r²SCAN shifted to the HSE06 gap + spin-orbit coupling gives RbPbBr3 [Cmcm] a refractive index at long wavelengths of 2.05, an electronic permittivity of 4.21, a refractive index at 589 nm of 2.18, a birefringence at long wavelengths of 0.079, a birefringence at 589 nm of 0.136 and a Abbe number of 9.5. r2SCAN predicts that dolomite-type SrMgC2O6 (remark: doubtful) has a hole mass (harmonic mean over directions) of 3.939 m_e. LDA predicts that Sn2GeSeS2 [Cm] (remark: doubtful: it includes the strain energy of another functional's geometry) has an energy of mixing from Sn2GeSe3 and Sn2GeS3 in the P3m1 structure of 4.809 meV/atom. r2SCAN gives vanadium(III) sulfide (V2S3) [R-3c] (pressure: 6 GPa) a density of states within about 0.2 eV of the Fermi level of 0.496 states/eV per atom. r²SCAN+rVV10 with HSE06 band edges predicts that substitutional Al on the Sn site (AlSn) in MgBeSn2As4 [I-4] (Wyckoff 2d, x = 0, y = 0.5, z = 0.75) has a transition level above valence band (0/-1) of 0.04 eV and a transition level below conduction band (0/-1) of 1.23 eV. r2SCAN gives Ca2PtZn [Amm2] a states at the Fermi level per eV per atom of its element (Ca 3d) of 0.44, a states at the Fermi level per eV per atom of its element (Pt 5d) of 0.13 and a states at the Fermi level per eV per atom of its element (Zn 3d) of 0.007. r2SCAN predicts that InGa4Al [C2/m] has a plasma frequency of 7.93 eV, a rms Fermi velocity of 11.6 ×10⁵ m/s, a resistivity times mean free path of 9.74 ×10⁻¹⁶ Ω m², a lowest plasma frequency of 6.89 eV, a highest plasma frequency of 8.82 eV and a resistivity times mean free path along best axis of 8.34 ×10⁻¹⁶ Ω m². PBEsol predicts that Co4Al3Ge [Pmmm] (-3% [001] uniaxial strain) has a longest distance from Al to its first shell of neighbours of 2.974 Å and a mean transverse strain of 1.259 %. r²SCAN + spin-orbit coupling predicts that BeCN2 [I-4m2] has a r2SCAN gap with the coupling of 4.12 eV. PBEsol gives Mg2PbO4 [Fd-3m] (remark: doubtful: two programs disagree under PBEsol) a hole mass (harmonic mean over directions) of 0.407 m_e. r2SCAN gives PdCo2RhO6 [R3] (remark: doubtful: two programs disagree under PBEsol) an energy of formation of -1.0 eV/atom. r²SCAN+rVV10 gives RbSmSe2 (0001) [R-3m] on top of BN (0001) [P6_3/mmc] a work of separation of 0.18 J/m², a shortest distance across of 3.32 Å and an interface dipole of -0.06 eV. r²SCAN + spin-orbit coupling predicts that C8H15Cl3HgN2 [Cc] has a valence spin splitting of 6 meV and a conduction spin splitting of 0.00 meV. HSE12 predicts that Y2AuZn3 [P4mm] (remark: without LO-TO splitting) has a top optical phonon of 167 cm-1. r²SCAN + spin-orbit coupling gives electrons in Ba4SrSn5O15 [P4/mmm] a Seebeck coefficient at 600 K (doping 1e+18 per cm³) of -380 μV/K, a Seebeck coefficient at 600 K (doping 1e+19 per cm³) of -192 μV/K and a Seebeck coefficient at 600 K (doping 1e+20 per cm³) of -51 μV/K. r2SCAN gives Hf2TaAu [P4/mmm] an electrons per atom (filled shells, Hf 5d) of 3.1, a band centre from the Fermi level (filled shells, Hf 5d) of -2.09 eV, an electrons per atom (filled shells, Ta 5d) of 4.1, a band centre from the Fermi level (filled shells, Ta 5d) of -1.65 eV, an electrons per atom (filled shells, Au 5d) of 9.5 and a band centre from the Fermi level (filled shells, Au 5d) of -5.47 eV. BLYP predicts that MgAuCuGa [F-43m] has a calculated band gap of 0.0 eV. r²SCAN and r²SCAN+rVV10 gives MgZnSe2 [Pmn2_1] (remark: signs depend on the cell's orientation) an electrons' part of the Pockels coefficient (r33) of 1.49 pm/V, an electrons' part of the Pockels coefficient (r13) of -0.86 pm/V, an electrons' part of the Pockels coefficient (r51) of -0.85 pm/V, an electrons' part of the Pockels coefficient (r23) of -0.66 pm/V and an electrons' part of the Pockels coefficient (r42) of -0.64 pm/V. r2SCAN gives Ba2ZnSn [P2_1/m] an electrons per atom (filled shells, Ba 5p) of 6.0, a band centre from the Fermi level (filled shells, Ba 5p) of -14.32 eV, an electrons per atom (filled shells, Zn 3d) of 10, a band centre from the Fermi level (filled shells, Zn 3d) of -7.36 eV, an electrons per atom (filled shells, Sn 5s) of 1.8 and a band centre from the Fermi level (filled shells, Sn 5s) of -6.85 eV. r²SCAN+rVV10 predicts that niobium oxide diiodide (NbOI2) [C2] (evaluated at temperature T = 600 K) has a median speed (heat carriers along the worst direction) of 1.1 km/s and a median lifetime (heat carriers along the worst direction) of 29 ps. r2SCAN predicts that Zr2Ru5Si2Sb [P4/mbm] has an electrons per atom (filled shells, Zr 4d) of 2.8, a band centre from the Fermi level (filled shells, Zr 4d) of -2.92 eV, an electrons per atom (filled shells, Ru 4d) of 7.5, a band centre from the Fermi level (filled shells, Ru 4d) of -2.89 eV, an electrons per atom (filled shells, Si 3p) of 2.7 and a band centre from the Fermi level (filled shells, Si 3p) of -4.73 eV. B3LYP gives SrBi2O6 [P-31m] a volume of 16 Å³/atom. Measurements on it find a volume of 15.77 Å³/atom (diffraction). r2SCAN predicts that a Hf3Pd3Al2(10-10) slab [P6_3/mcm] has a surface energy of 1.8 J/m2. r²SCAN+rVV10 gives Tl2GeSe3 [P-1] a nearest neighbours (Ge–Se) of 2.31 Å and a nearest neighbours (Tl–Se) of 3.08 Å.